Calculated properties

spodumene (LiAlSi2O6) by r2SCAN -> isotropic modulus of rigidity 86.8 GPa, orientation-averaged Young's modulus 218 GPa, Poisson's ratio (polycrystalline average) 0.253, elastic stiffness constant C12 95.3 GPa, elastic stiffness constant C13 103 GPa, elastic stiffness constant C33 290 GPa; vs experiment: shear modulus = 72 GPa (spodumene, single crystal, 298 K, isotropic average), Poisson's ratio = 0.26 (spodumene, isotropic Voigt-Reuss-Hill average from single-crystal elastic constants); LiAlSi2O6 (keatite type, P41212): Young's modulus = 118 GPa (ceramic)
chalcopyrite copper gallium telluride by revPBE+D3 -> isotropic modulus of rigidity 25.2 GPa, orientation-averaged Young's modulus 66.0 GPa, Poisson's ratio (polycrystalline average) 0.307, elastic stiffness constant C11 78.1 GPa, elastic stiffness constant C12 47.0 GPa, elastic stiffness constant C13 46.6 GPa; vs experiment: Young's modulus = 60.4 GPa (chalcopyrite, ultrasound)
LaB6 [Pm-3m] by vdW-DF-cx -> isotropic modulus of rigidity 130 GPa, orientation-averaged Young's modulus 313 GPa, Poisson's ratio (polycrystalline average) 0.205, elastic stiffness constant C11 476 GPa, elastic stiffness constant C12 26.8 GPa, elastic stiffness constant C13 26.8 GPa; vs experiment: Young's modulus = 400 GPa, Poisson's ratio = 0.2, C11 = 474 GPa (single crystal, 200 K, ultrasonic), C12 = 18 GPa (single crystal, 200 K, ultrasonic)
Na3Li(SO4)2·6H2O [R3c] by revPBE -> isotropic modulus of rigidity 11.8 GPa, orientation-averaged Young's modulus 30.1 GPa, Poisson's ratio (polycrystalline average) 0.275, elastic stiffness constant C11 39.2 GPa, elastic stiffness constant C12 16.3 GPa, elastic stiffness constant C13 12.1 GPa
lillianite Pb3Bi2S6 by optB88-vdW -> isotropic modulus of rigidity 12.3 GPa, orientation-averaged Young's modulus 34.3 GPa, Poisson's ratio (polycrystalline average) 0.391, elastic stiffness constant C11 92.7 GPa, elastic stiffness constant C12 40.5 GPa, elastic stiffness constant C13 31.5 GPa
rock-salt NbC [Fm-3m] by r2SCAN+rVV10 -> isotropic modulus of rigidity 218 GPa, orientation-averaged Young's modulus 532 GPa, Poisson's ratio (polycrystalline average) 0.221, elastic stiffness constant C11 694 GPa, elastic stiffness constant C12 129 GPa, elastic stiffness constant C13 129 GPa; vs experiment: shear modulus = 167 GPa (average shear modulus), Young's modulus = 580 GPa, Poisson's ratio = 0.21 (fcc), C11 = 620 GPa (rock salt, single crystal), C12 = 200 GPa (rock salt, single crystal)
zircon-type yttrium chromate(V) by HSEsol -> isotropic modulus of rigidity 53.4 GPa, orientation-averaged Young's modulus 143 GPa, Poisson's ratio (polycrystalline average) 0.335, elastic stiffness constant C11 242 GPa, elastic stiffness constant C12 60.1 GPa, elastic stiffness constant C13 93.9 GPa
cesium tetrachloromercurate [Pnma, #62] by vdW-DF-cx -> isotropic modulus of rigidity 4.12 GPa, orientation-averaged Young's modulus 10.9 GPa, Poisson's ratio (polycrystalline average) 0.327, elastic stiffness constant C11 30.9 GPa, elastic stiffness constant C12 6.7 GPa, elastic stiffness constant C13 6.2 GPa
Ba4Ru3O10 [Cmce] by optB88-vdW -> isotropic modulus of rigidity 45.6 GPa, orientation-averaged Young's modulus 120 GPa, Poisson's ratio (polycrystalline average) 0.314, elastic stiffness constant C11 177 GPa, elastic stiffness constant C12 75.2 GPa, elastic stiffness constant C13 69.5 GPa
wurtzite GaN [P63mc] by vdW-DF2 -> isotropic modulus of rigidity 99.8 GPa, orientation-averaged Young's modulus 243 GPa, Poisson's ratio (polycrystalline average) 0.219, elastic stiffness constant C11 291 GPa, elastic stiffness constant C12 87.4 GPa, elastic stiffness constant C13 55.9 GPa; vs experiment: shear modulus = 121 GPa (wurtzite, single crystal, indentation), Young's modulus = 287 GPa (wurtzite), Poisson's ratio = 0.18 (single crystal, 298 K), C11 = 377 GPa (hexagonal, single crystal), C12 = 145 GPa (wurtzite), C13 = 106 GPa (single crystal, 300 K)
α-quartz-type gallium arsenate by r2SCAN0 -> isotropic modulus of rigidity 24.2 GPa, orientation-averaged Young's modulus 59.5 GPa, Poisson's ratio (polycrystalline average) 0.229, elastic stiffness constant C11 55.5 GPa, elastic stiffness constant C12 20.7 GPa, elastic stiffness constant C13 22.4 GPa; vs experiment: C11 = 59.32 GPa (single crystal, Brillouin spectroscopy), C12 = 21.1 GPa (single crystal, Brillouin spectroscopy)
fluorite calcium fluoride by PBEsol -> isotropic modulus of rigidity 41.9 GPa, orientation-averaged Young's modulus 108 GPa, Poisson's ratio (polycrystalline average) 0.292, elastic stiffness constant C11 166 GPa, elastic stiffness constant C12 46.7 GPa, elastic stiffness constant C13 46.7 GPa; vs experiment: shear modulus = 42.5 GPa (fluorite), Young's modulus = 110 GPa, Poisson's ratio = 0.29 (fluorite, isotropic polycrystal average), C11 = 164.4 GPa (cubic, single crystal, 298 K), C12 = 46.6 GPa (fluorspar, single crystal, 298 K)
delafossite silver gallium oxide [R-3m, #166] by rVV10 -> isotropic modulus of rigidity 45.3 GPa, orientation-averaged Young's modulus 122 GPa, Poisson's ratio (polycrystalline average) 0.352, elastic stiffness constant C11 221 GPa, elastic stiffness constant C12 81.2 GPa, elastic stiffness constant C13 69.4 GPa
tetragonal thallium indium diselenide by vdW-DF3-opt2 -> isotropic modulus of rigidity 15.0 GPa, orientation-averaged Young's modulus 38.5 GPa, Poisson's ratio (polycrystalline average) 0.284, elastic stiffness constant C11 46.1 GPa, elastic stiffness constant C12 18.3 GPa, elastic stiffness constant C13 17.0 GPa; vs experiment: C11 = 42.11 GPa (single crystal, ultrasonic pulse-echo overlap), C12 = 12.59 GPa (single crystal, ultrasonic pulse-echo overlap), C13 = 8.93 GPa (single crystal, ultrasonic pulse-echo overlap)
Zr2InC MAX phase by LAK -> isotropic modulus of rigidity 86.8 GPa, orientation-averaged Young's modulus 209 GPa, Poisson's ratio (polycrystalline average) 0.206, elastic stiffness constant C11 254 GPa, elastic stiffness constant C12 60.2 GPa, elastic stiffness constant C13 54.6 GPa
tetragonal calcium tungstate by rVV10 -> isotropic modulus of rigidity 37.4 GPa, orientation-averaged Young's modulus 97.7 GPa, Poisson's ratio (polycrystalline average) 0.307, elastic stiffness constant C11 149 GPa, elastic stiffness constant C12 65.5 GPa, elastic stiffness constant C13 50.5 GPa; vs experiment: shear modulus = 37.41 GPa (tetragonal, 293 K, Hill average of measured adiabatic single-crystal elastic constants), Young's modulus = 96 GPa, Poisson's ratio = 0.293 (tetragonal, 295 K, Hill average of measured adiabatic single-crystal elastic constants), C11 = 141 GPa (scheelite, single crystal, 298 K), C12 = 63.5 GPa (300 K, ultrasound velocities), C13 = 56.17 GPa (300 K, ultrasound velocities)